Simulation summary

[r²SCAN] BaTiN2 (#129), at 600 K: percentage ratio of third-order to harmonic forces under classical thermal sampling = 20, percentage share of four-phonon interactions in the scattering of heat-conducting phonons = 10, off-diagonal contribution to lattice thermal conductivity in percent = 6
[r²SCAN] CeNiBiH2 (#194) (remark: the magnetic order is undecided): maximum local magnetic moment = 1.00 μ_B, saturation magnetization = 0.00 T, absolute value of the spin polarization at EF = 0.00 %
[r2SCAN+rVV10] Cs2PuBr4F2 (#12): volume per atom = 32.2 Å3/atom
[r2SCAN + SOC] tilasite (CaMg(AsO4)F), electron carriers: Seebeck coefficient α for a doping density of 1e+18/cm³ at room temperature = -402 μV/K, Seebeck coefficient α for a doping density of 1e+19/cm³ at room temperature = -212 μV/K, Seebeck coefficient α for a doping density of 1e+20/cm³ at room temperature = -68 μV/K
[HSE06 + SOC] GaAs/In0.375Al0.625As0.25P0.75 heterojunction (substrate: In0.375Al0.625As0.25P0.75(001)): conduction band offset of In0.375Al0.625As0.25P0.75 with respect to GaAs = 0.151 eV, valence band offset of GaAs with respect to In0.375Al0.625As0.25P0.75 = 0.670 eV, computed band gap Eg of GaAs = 1.25 eV, computed band gap Eg of In0.375Al0.625As0.25P0.75 = 2.08 eV
[r²SCAN] Sr2ZnTeO6(110) (#12), terminated by a half layer of Zn, with O beneath: ESS − EV (filled surface states) = 0.21 eV, direction-averaged surface stress (tensile positive) = -0.8 N/m
[r2SCAN+rVV10] GdI3 (#12): volumetric mass density = 5.15 g/cc, energy above the convex hull of competing phases = -180 meV atom⁻¹, E_coh = 3.75 eV atom⁻¹; vs observed: GdI3 (R-3): density = 5.2 g/cm³ (single crystal, Ce-doped)
[r²SCAN] Y6Mg2ON (Fm-3m): electronic density of states at the Fermi level N(EF) = 0.45 per eV per atom
[r²SCAN] LaAg12 (I4/mmm): imaginary part of the interband dielectric function at 3 eV = 3.4, imaginary part of the interband dielectric function at 5 eV = 4.4
[r2SCAN+rVV10] body-centered tetragonal In(101) on fcc Pd(111), coincidence cell 2: ideal work of separation = 3.27 J m⁻², shortest nearest-neighbor distance across the interface = 2.55 angstrom, work function of In minus that of Pd = -1.35 eV
[HSE06 + SOC] Ba4BiSbO (#107): electrical conductivity per relaxation time σ/τ of the undoped material at 600 K = 0.0032 ×10¹⁸ per Ω m s, electrical conductivity per relaxation time σ/τ of the undoped material at 900 K = 0.053 ×10¹⁸ per Ω m s
[MS2] Ti3AgN2 (#194) (remark: doubtful: it includes the strain energy of another functional's geometry): ΔEf = -1.26 eV atom⁻¹
[r²SCAN] Ta2Rh2InSb (#122): computed Eg (direct) = 0.92 eV, bandgap calculated with spin–orbit coupling (SOC) = 0.86 eV
[r2SCAN+U] CuCoO3 (#148): average Bader volume per Cu atom = 7.8 Å3, average Bader volume per Co atom = 7.0 Å3, average Bader volume per O atom = 10.1 Å3
[r²SCAN] BaSr2LaIn4 (#166): electronic density of states at the Fermi level N(EF) = 0.68 per eV per atom
[r2SCAN+U] Li2CoCl4 (#10): magnetization M = 0.00 μ_B/atom; vs observed: Li2CoCl4 (Cmmm): saturation moment per atom = 0.34 μB (powder, in a saturating field, 2.5 K, SQUID magnetisation at 70 kOe)